Calculated properties

Experiment gives unstrained RuAl2 (Fddd) a band gap of 0.3 eV (polycrystal, 95% dense, Arrhenius fit of resistivity above 500 K).
Task: estimate the evGW0@r2SCAN result for C54 RuAl2 (+0.75% uniaxial strain along [010]).
Answer: computed bandgap 1.08 eV

Q: What does r2SCAN+U give for RbFe3(SeO4)2(OH)6 [R-3m]?
A: The closest H–O contact distance is 0.97 Å, the closest Se–O contact distance is 1.63 Å, the closest Fe–O contact distance is 2.00 Å and the closest Rb–O contact distance is 2.92 Å.

Q: What does r2SCAN give for orthorhombic KCuPu2S4 [Cmcm, No. 63]?
A: The formation energy from the elements is -1.76 eV atom⁻¹.

Q: What does r2SCAN give for ScHfIrCu [F-43m]?
A: The K0 is 158 GPa.

Q: What does r2SCAN give for tetragonal Y3Pt5Cu2 [P4/mbm, No. 127]?
A: The principal component of the electric field gradient at the copper site is -4.70 ×10²¹ V/m², the ηQ(Cu) is 0.17, the magnitude of the Cu quadrupole coupling constant is 25.0 MHz and the position of the highest-frequency peak in the copper NQR spectrum is 12.6 MHz.

Q: What does HSE06 give for chlorine on the oxygen site in β-MgMoO4 (site 8j at 0.14 0.36 0.61)?
A: The ε(1+/0) − Ev is 3.25 eV, the Ec − ε(1+/0) is 1.95 eV, the ε(0/1−) − Ev is 4.84 eV and the Ec − ε(0/1−) is 0.36 eV.

Q: What does Eliashberg theory (on r2SCAN's linear response, with PBEsol's spin-orbit correction) give for orthorhombic TaW5 [Cmmm, No. 65]?
A: The r2SCAN electronic specific heat coefficient γ, including any spin-orbit correction is 5.90 mJ/(mol K²), the superconducting transition temperature from anisotropic Eliashberg theory in r2SCAN, including any correction for spin-orbit coupling is 0.0 K, the electron-phonon coupling constant λ is 0.19, the Tc (iso. Eliashberg, r2SCAN, incl. any SOC correction) is 0.0 K, the r2SCAN λ⟨ω²⟩ with spin-orbit correction where applied is 77 meV² and the Allen-Dynes logarithmic average frequency ωln (r2SCAN, any SOC correction included) is 18.4 meV.

Task: estimate the r2SCAN+rVV10 result for monoclinic Sr2AuP [P21/m, No. 11] (remark: without LO-TO splitting).
Answer: highest-frequency Γ mode without LO–TO splitting 199 cm^-1